Calculated properties

In the lab, CsI (Pm-3m) shows a band gap of 6.2 eV. Calculations on CsI (Fm-3m) with HSE yield a calculated bandgap of 4.89 eV.
Calculations on BaLuInBr6 (barium lutetium indium bromide) (P-31c, trigonal) with GGA-PBE yield a magnetic moment of 0.00 Bohr magnetons per atom.
With GGA-PBEsol, we obtain for Ca2Ge2Bi (P4/mbm, tetragonal) a magnetic moment of 0.00 Bohr magnetons per atom.
Calculations on RbTaB6O12 (R-3c) with r²SCAN yield a density of 3.67 g/cc, a ΔE vs. competing phases of 24 meV atom⁻¹ and a cohesive energy (E_coh) of 6.67 eV per atom.
With r²SCAN, we obtain for Nowotny–Juza LiMgAs a shear modulus μ of 41 GPa and a Young's modulus of 97 GPa.
Calculations on Si: silicon with 1 C, 1 O and 1 H added, in charge state −1, structure aa8f55 with PBEsol yield an energy relative to the initial configuration of -0.47 eV.
With r²SCAN, we obtain for NaMnTe2 (sodium manganese telluride) (P-3m1, trigonal) (remark: the magnetic order is undecided) a magnetic moment of 1.00 Bohr magnetons per atom.
Calculations on InMo3Te3 (indium molybdenum telluride) (P6_3/m, hexagonal) with r²SCAN+rVV10 yield a density of 7.35 g/cc, a ΔE vs. competing phases of -9 meV atom⁻¹ and a cohesive energy (E_coh) of 4.30 eV per atom.